DFT results

According to PBE, Sb5As3O12 [P1] has a cell volume per atom of 20.2 Å³/atom.
At the r2SCAN+rVV10 level, KH2PO4 [No. 108] shows a cell volume per atom of 12.5 Å³/atom. When KH2PO4 (Fdd2) is measured, the volume is 11.85 Å³/atom (diffraction).
According to r2SCAN, YThB2N2 [No. 38] has a cell volume per atom of 12.7 Å³/atom.
At the PBE level, HgAl2S4 [I-4] shows a cell volume per atom of 23.5 Å³/atom. Measurements on it find a volume of 22.07 Å³/atom (diffraction).
At the EAM (force field) level, body-centered cubic Nb (at 5 GPa) shows a cell volume per atom of 17.6 Å³/atom. Experiment gives Nb (Im-3m) at ambient pressure a volume of 17.98 Å³/atom (diffraction).
According to PBEsol, MgPd3In2 [P6/mmm] has a cell volume per atom of 19.6 Å³/atom.
At the PET-OMat-S (machine-learned potential) level, B1 NaCl (at 2 GPa) shows a cell volume per atom of 21.5 Å³/atom. In experiments on NaCl (Fm-3m) at ambient pressure, the volume is 22.19 Å³/atom (diffraction).
At the r2SCAN+U level, FeCl2F [No. 15] shows a cell volume per atom of 19.9 Å³/atom.